{"formula": "BaPbBr4", "sg": "P-1, No. 2", "xc": "r²SCAN+rVV10+SOC", "volume [Å^3/atom]": 38.0}
{"formula": "Ba2V2O7", "sg": "P-1, No. 2", "xc": "r²SCAN", "volume [Å^3/atom]": 16.4}
{"formula": "BaCu2V2O8", "sg": "P-1, No. 2", "xc": "r²SCAN+U", "volume [Å^3/atom]": 13.0, "experiment": "BaCu2V2O8 (I-42d): volume 12.72 Å³/atom (diffraction)"}
{"formula": "Fe3RuCu2Al6", "sg": "I4mm, No. 107", "xc": "PBEsol", "volume [Å^3/atom]": 12.2}
{"formula": "Sb4Se3", "sg": "Pnma", "xc": "LDA", "volume [Å^3/atom]": 28.3}
{"formula": "Ba3GaO4F", "sg": "I4/mcm, No. 140", "xc": "r²SCAN", "volume [Å^3/atom]": 17.0}
{"formula": "Nowotny–Juza LiZnP", "xc": "r²SCAN", "volume [Å^3/atom]": 15.5, "experiment": "volume 16.08 Å³/atom (diffraction)"}
{"formula": "NdPt2SiGe", "sg": "I4mm", "case": "1 + 1 superlattice", "xc": "PBEsol", "volume [Å^3/atom]": 17.8}
{"formula": "KV2TeO8", "sg": "C2/m", "xc": "r²SCAN", "volume [Å^3/atom]": 16.1}
{"formula": "Ta2TiBi", "sg": "Cmcm, No. 63", "xc": "r²SCAN", "volume [Å^3/atom]": 19.9}
{"formula": "CaSn2Bi2", "sg": "R-3m, No. 166", "xc": "r²SCAN+rVV10", "volume [Å^3/atom]": 31.9}
{"formula": "Ba2CuZn", "sg": "R3m, No. 160", "xc": "rev-vdW-DF2", "volume [Å^3/atom]": 36.2}
{"formula": "C13H10N2O2", "sg": "P-1, No. 2", "xc": "r²SCAN+rVV10", "volume [Å^3/atom]": 9.7}
{"formula": "CuPdP", "sg": "F-43m, No. 216", "xc": "HSE06", "volume [Å^3/atom]": 14.6}
{"formula": "Ba8Zr3Ta4O24", "sg": "Cmmm", "xc": "r²SCAN", "volume [Å^3/atom]": 14.8}
{"formula": "V3Ag2", "sg": "Fmmm", "xc": "r²SCAN", "volume [Å^3/atom]": 14.9}
{"formula": "GeTe2", "sg": "P-3m1", "xc": "rev-vdW-DF2", "volume [Å^3/atom]": 27.8}
{"formula": "CdAlSbTe", "sg": "R3m, No. 160", "xc": "rev-vdW-DF2", "volume [Å^3/atom]": 32.2}
{"formula": "ZrO2", "sg": "Pca21, No. 29", "case": "ε_biax = -1.5% in the (010) plane", "xc": "r²SCAN", "volume [Å^3/atom]": 11.2, "experiment": "unstrained ZrO2 (Pca21): volume 11.28 Å³/atom (diffraction)"}
{"formula": "C3H3IO2", "sg": "Cmce, No. 64", "xc": "r²SCAN+rVV10", "volume [Å^3/atom]": 13.1, "experiment": "volume 13.97 Å³/atom (213 K, diffraction)"}
{"formula": "SrLa2NiTe5", "sg": "P1, No. 1", "xc": "r²SCAN", "volume [Å^3/atom]": 31.4}
{"formula": "GeSi2O6", "sg": "C2, No. 5", "xc": "HSE06", "volume [Å^3/atom]": 13.3}
{"formula": "W5Si3-type Cr5Si3", "case": "NM calculation", "xc": "r²SCAN", "volume [Å^3/atom]": 11.5, "experiment": "Cr5Si3 (I4/mcm): volume 12.18 Å³/atom (diffraction)"}
{"formula": "Ca3RhIn", "sg": "Fmmm", "xc": "r²SCAN", "volume [Å^3/atom]": 27.0}
{"formula": "Pb2Cd2S3Te", "sg": "R3m", "xc": "PET-OMat-S (machine-learned potential)", "volume [Å^3/atom]": 32.6}
{"formula": "BiSnI5", "sg": "C2/m, No. 12", "xc": "r²SCAN+rVV10", "volume [Å^3/atom]": 42.2}
{"formula": "CsTi7Bi3", "sg": "P-3m1, No. 164", "xc": "r²SCAN+rVV10", "volume [Å^3/atom]": 24.0}
{"formula": "HfNb4Sb4", "sg": "I4/m, No. 87", "xc": "r²SCAN", "volume [Å^3/atom]": 21.9}
{"formula": "FeSbSe", "sg": "P21/c", "xc": "optB88-vdW", "volume [Å^3/atom]": 18.4}
{"formula": "W2IrNi", "sg": "Pmm2, No. 25", "case": "under uniaxial strain of +1.5% in the [100] direction", "xc": "HSE12s", "volume [Å^3/atom]": 14.0}
{"formula": "LiCu3Ti2O6", "sg": "C2/m, No. 12", "xc": "r²SCAN+U", "volume [Å^3/atom]": 11.2}
{"formula": "Lu2Si2O7", "sg": "Fd-3m, No. 227", "xc": "PBEsol", "volume [Å^3/atom]": 9.8, "experiment": "Lu2Si2O7 (C2/m): volume 12.51 Å³/atom (293 K, diffraction)"}